Computed values

stannite HgCu2SiTe4 (No. 121) was studied in hybrid DFT (HSE06), where its calculated Eg equals 0.85 eV. K2TeSe2 (No. 71) was studied in DFT (r2SCAN) (remark: without LO-TO splitting), where its highest phonon wavenumber at q = 0 (without LO–TO splitting) equals 163 cm^-1. GaAlP2 (P-4m2) (-2% biaxial strain in the (001) plane) was studied in WC, where its orientationally averaged effective hole mass (harmonic average) equals 0.270 m₀, its strain energy per atom equals 7.032 meV per atom and its avg. in-plane stress (+ = tension) equals -2.805 GPa. ReCrMn2O6 (No. 146) was studied in r²SCAN+U, where its crystallographic density Dx equals 6.86 g cm⁻³. Measurements on Bi2O3 (P21/c) find a volume of 16.47 Å³/atom (diffraction). Within DFT-PBE, monoclinic Bi2O3 is found to have an average volume per atom of 16.7 Å3/atom. TbCsS2 (No. 15) was studied in DFT (r2SCAN) (remark: 4f moments left out), where its net spin moment equals 0.00 μB/atom. As measured, CdTe (zincblende, F-43m) has a hole mass of 0.66 m_e (77 K). hexagonal CdTe was studied in PBE+D3(BJ), where its orientationally averaged effective hole mass (harmonic average) equals 0.184 m₀. Within DFT-PBE, Li5Al2Cr3O10 (P-1) is found to have a crystallographic density Dx of 3.89 g cm⁻³, an energy relative to competing phases of 14 meV per atom and an E_coh of 5.24 eV/atom. Within G0W0 from r²SCAN (without spin-orbit coupling, for such light atoms), LiB3 (No. 119) is found to have a calculated Eg^dir (G0W0+SOC) of 1.49 eV and a calculated energy difference between the lowest direct and fundamental quasiparticle gaps (G₀W₀ including spin–orbit coupling) of 0.08 eV. Within PET-OMAD-S (machine-learned potential), antifluorite Rb2Te (No. 225) is found to have an average volume per atom of 49.9 Å3/atom. Within rev-vdW-DF2, Bi2PoTe2 (No. 166) is found to have a net spin moment of 0.00 μB/atom. NaKO2 (No. 194) was studied in hybrid DFT (HSE06), where its average volume per atom equals 15.5 Å3/atom. Within DFT-PBE, the PdNbSi(001) surface (No. 62) (15.0 Å film) is found to have an average nearest-neighbor distance of 2.524 Å, a separation of the film's two opposite outermost atomic planes of 13.42 Å and a shortest interatomic contact of 2.429 Å. A sheet of MoZrS4 was studied in optB88-vdW, where its DOS near EF (about ±0.2 eV) equals 0.629 states/eV per atom. AlCsF4 (No. 189) was studied in DFT (r2SCAN), where its optical permittivity ε_opt equals 2.08, its min. optical phonon freq. (Γ point) equals 51 cm^-1 and its highest zone-centre vibrational frequency including the LO shift equals 730 cm^-1. antifluorite Rb2S (Fm-3m) was studied in DFT (LDA), where its effective mass of electrons equals 0.32 m₀. Within DFT (r2SCAN), CrAgS2 (No. 160) is found to have a crystallographic density Dx of 5.08 g cm⁻³, an energy relative to competing phases of 13 meV per atom and an E_coh of 3.80 eV/atom. RuLaSi (No. 194) was studied in DFT-PBEsol, where its crystallographic density Dx equals 7.092 g cm⁻³, its average nearest-neighbor distance equals 2.645 Å, its unit cell dimension a equals 4.099 Å, its unit cell dimension c equals 8.628 Å and its average Ru-site bond length (3 nearest neighbors) equals 2.366 Å. CoAl3 (P4/mmm) was studied in DFT-PBEsol (remark: without LO-TO splitting), where its highest phonon wavenumber at q = 0 (without LO–TO splitting) equals 318 cm^-1. Within DFT (r2SCAN), Al2La3Ge2 (No. 71) is found to have a largest atomic magnetic moment of 0.20 Bohr magnetons, a spontaneous magnetization of 0.00 T, an absolute spin polarisation at the Fermi level of 0.0 % and a FM stabilisation energy against the most favourable competing order of -5 meV per magnetic atom. Mn3Ca2Ba2O9 (No. 143) was studied in DFT (r2SCAN), where its enthalpy of formation equals -2.65 eV/atom. Within DFT (r2SCAN), AuAlSiSe4 (I-4) is found to have a crystallographic density Dx of 5.56 g cm⁻³, an energy relative to competing phases of 63 meV per atom and an E_coh of 3.67 eV/atom. Experimentally, Zn2Nd (Imma) has a volume of 21.44 Å³/atom (diffraction). Within DFT (r2SCAN), Zn2Nd (No. 74) is found to have an average volume per atom of 21.1 Å3/atom. Experiment gives In0.75Ga0.25P (P63mc) a band gap of 1.6 eV (nanostructure, 10 K, photoluminescence assigned to band-to-band emission). GaIn3P4 (No. 115) was studied in HSEsol, where its calculated Eg equals 1.54 eV.